Simulation summary

- α-zirconium: r2SCAN0 Θ_D 345 K [experiment: Debye temperature = 291 K (compiled low-temperature limit)]
- O₈SiZr₃ (I-42m, tetragonal), P dopant on a Si site (P(Si)): r2SCAN with HSE06 band edges (remark: further charges may be stable) emission linewidth at 300 K for hole capture by the 0 charge state 0.61 eV
- NiPt3B2 (Pm): r²SCAN D(E_F) with spin-orbit interaction 0.28 per eV per atom, E_coh with spin-orbit coupling 5.62 eV/atom
- LiCu2Se2 (P-3m1): r²SCAN abs. cross section per particle volume (small sphere in water, 400–700 nm) 6.4 μm²/μm³, abs. cross section per particle volume (small sphere in water, 700–1350 nm) 27 μm²/μm³
- Ta2O5 (Cmcm): r²SCAN Ta-site V_zz -9.30 ×10²¹ V/m², Ta-site field-gradient asymmetry parameter 0.46, Ta quadrupolar coupling constant C_Q (absolute value) 713 MHz, maximum tantalum nuclear quadrupole resonance (NQR) frequency 149 MHz
- AgInSeTe (I2₁2₁2₁, orthorhombic): HSE06 + spin-orbit coupling Seebeck coefficient S (undoped, DOS scattering, 600 K) -676 uV/K, Seebeck coefficient S (undoped, DOS scattering, 900 K) -445 uV/K
- GaPPt₅ (P4/mmm, tetragonal), -4.5% uniaxial strain along [110]: r²SCAN lowest zone-centre optic mode frequency (negative when imaginary) 57.81 cm^-1
- Au₂Li₃Sn₂ (P-4m2, tetragonal): r²SCAN difference in %R between polarizations (λ = 633 nm) 1 points
- Mg2MnRhAs2 (Ibam): r²SCAN Fermi-level DOS projected onto Mn 3d orbitals (per eV per Mn atom) 0.47, Fermi-level DOS projected onto Rh 4d orbitals (per eV per Rh atom) 1.17, Fermi-level DOS projected onto As 4s orbitals (per eV per As atom) 0.020, Fermi-level DOS projected onto As 4p orbitals (per eV per As atom) 0.54
- Ba₃Bi₄In₂ (C2/m, monoclinic), (010) surface, 7.4 Å film: optB88-vdW surface electron affinity (EA) 3.28 eV
- CaCuIn₃ (I4mm, tetragonal): r²SCAN N(E_F) 0.39 per eV per atom
- Cl₈SnSr₃ (I4/mmm, tetragonal): r2SCAN+rVV10 shifted to the HSE06 gap E_onset (direct absorption, α = 1/μm) 5.06 eV, calculated absorption threshold measured from the band-gap energy 0.40 eV, E_onset (direct absorption, α = 10/μm) 5.06 eV, α at 589 nm (direct transitions only) 0.00 per μm, maximum theoretical PV efficiency for a 0.5-micrometer-thick absorber (direct absorption only) 0.0 %
- Se₇Sr₃Th (Imm2, orthorhombic): AMSET without the carriers' screening of phonons (r2SCAN's bands fitted to HSE06's, with spin-orbit coupling) AMSET-calculated hole mobility μ_h at 600 K 2 cm² V⁻¹ s⁻¹, AMSET-calculated p-type power factor maximized over carrier concentration at 600 K 2.3 μW/(cm K²), AMSET thermopower at 600 K for 10¹⁹ cm⁻³ hole doping 444 uV/K, maximum p-type thermoelectric figure of merit at 600 K (assumed κ_L) 0.13, second-best-axis μ_p at 600 K computed with AMSET 2 cm² V⁻¹ s⁻¹, 1/τ_POP (holes, pure crystal, 600 K) 533.6 per ps
- InSb₂Te₄ (R-3m, rhombohedral), (10-110) surface, outermost layer Te, subsurface Sb: r2SCAN+rVV10 surface relaxation Δz of the outer Te atoms (relative to the slab center, outward positive) -0.03 angstrom
- monoclinic indium monoselenide (C2/m, monoclinic), F dopant on a Se site (F(Se)): HSE06 (+/−) defect level above the top of the valence band 1.33 eV, (+/−) defect level below the bottom of the conduction band 0.24 eV
- BGaNb₄ (P4/mcc, tetragonal): r²SCAN Ga quadrupolar coupling constant C_Q (absolute value) 24.0 MHz, maximum gallium nuclear quadrupole resonance (NQR) frequency 12.0 MHz, B-site V_zz 1.22 ×10²¹ V/m², B-site field-gradient asymmetry parameter 0.00, B quadrupolar coupling constant C_Q (absolute value) 1.19 MHz, maximum boron nuclear quadrupole resonance (NQR) frequency 0.596 MHz
- AcBrFI (R3m, rhombohedral), two-dimensional crystal, 1 layer: r2SCAN+D3(BJ) cleavage energy E_cl 0.18 J/m2
- CaN₂Sn (Pna2₁, orthorhombic): r²SCAN Sn 5s orbital occupancy per atom 1.0, occupied Sn 5s band centre relative to the VBM -7.82 eV, Sn 5p orbital occupancy per atom 1.2, occupied Sn 5p band centre relative to the VBM -2.70 eV, N 2p orbital occupancy per atom 4.5, occupied N 2p band centre relative to the VBM -1.49 eV
- beta-cobalt(II) sulfate, (011) surface, outermost layer O, subsurface a half-occupied layer of Co and O: r2SCAN+U γ_surf 0.56 J/m2
- SnTi₂ (P6₃/mmc, hexagonal): optB88-vdW calculated VBM–CBM gap 0.00 eV
- Sc2Pd2GaAl3 (Cm): r²SCAN (remark: metallic, and in good metals electrons carry most of the heat) bulk modulus divided by modulus of rigidity 1.97, longitudinal wave velocity 5.90 km/s, S-wave velocity V_S 3.25 km/s, average sound velocity 3.62 km/s, Θ_D 418 K, lower limit of lattice thermal conductivity 1.0 W/m·K
- BaS₄Sm₂ (Pnma, orthorhombic), at 600 K: r2SCAN+rVV10 median speed of the phonons responsible for heat conduction along the easiest heat-flow direction 1.9 km/s, median phonon scattering time for heat-carrying modes in the direction of best heat conduction 4.6 ps
- D022 TaAl3 (I4/mmm): r²SCAN D(E_F) with spin-orbit interaction 0.13 per eV per atom, E_coh with spin-orbit coupling 4.94 eV/atom [experiment: cohesive energy = 4.79 eV per atom (DO22, derived from heat of formation)]
- LaNpRb₂Se₄ (P2/m, monoclinic): r2SCAN+rVV10 electron effective mass along b 0.37 m₀, effective electron mass at 9° to the [101] direction 0.69 m₀, effective electron mass at 4° to the [10−1] direction 1.0 m₀